Computed values

silver antimony telluride (AgSbTe2) (R-3m) by r2SCAN+rVV10 → V/N 28 Å³ per atom; vs experiment: AgSbTe2 (P4/mmm): volume = 27.91 Å³/atom (293 K, diffraction)
C (Fd-3m), +1.6% uniaxial strain along [001] by DFT (PBEsol) → V/N 6 Å³ per atom; vs experiment: unstrained C (Fd-3m): volume = 5.67 Å³/atom (323 K, diffraction)
ScNi2B2 (C2/c) by r2SCAN meta-GGA → K0 176 GPa
BaCaLu2F10 (I4/mmm) by r2SCAN meta-GGA → magnetic moment per atom 0.0 μB per atom
TaMo3 (P4/mmm) by LAK (remark: doubtful: it includes the strain energy of another functional's geometry) → enthalpy of formation -0.1 eV atom⁻¹
Rb2ZnSnTe4 (Fddd) by r2SCAN+rVV10 → calculated density 4.51 g/cm^3, energy relative to competing phases 83 meV/atom, cohesion energy 2.80 eV atom⁻¹
AgPt (P4/mmm) by revTPSS (remark: doubtful: it includes the strain energy of another functional's geometry) → mixing energy relative to Pt and Ag in the Fm-3m structure 56.53 meV/atom
paratellurite (tellurium dioxide) by an independent-particle absorption spectrum (r2SCAN, shifted to HSE06's gap) → Δn at 589 nm 0.126, 589 nm refractive index 2.29, calculated absorption onset relative to the band gap 0.06 eV; vs experiment: size of the birefringence = 0.16 (paratellurite, single crystal, at 589 nm), refractive index = 2.27 (at 633 nm)
Na2Li4CoO4 (P42/nmc) by r2SCAN meta-GGA → V/N 11 Å³ per atom
LuFeNi2B2 (Cmmm) by r2SCAN meta-GGA → K0 209 GPa
Cs2MoO2S2 (C2/c) by r2SCAN+rVV10 (remark: without LO-TO splitting) → highest optical phonon frequency at Γ 887 cm⁻¹
Na2MnH2O (R3m) by HSE06 hybrid DFT → calculated band gap 3.6 eV